Calculated properties

DFT (r2SCAN) gives Ga5RhZr [#123] a modulus of elasticity in shear of 53 GPa and a modulus of elasticity in tension of 138 GPa.
When AlCaSiN3 (alloy, Cmc21) is measured, the band gap is 5.0 eV. HSEsol predicts that AlCaSiN3 [#9] has a computed Eg^dir of 4.70 eV.
DFT (r2SCAN) predicts that Cu4PdNi4 [#139] has a mean net atomic charge of Ni from Bader analysis of 0.01 e, a mean net atomic charge of Pd from Bader analysis of -0.40 e and a mean net atomic charge of Cu from Bader analysis of 0.09 e.
Measurements on Si (Fd-3m) find a bulk modulus of 97.6 GPa. r2SCAN+rVV10 predicts that diamond cubic Si [Fd-3m] has a B0 of 99 GPa.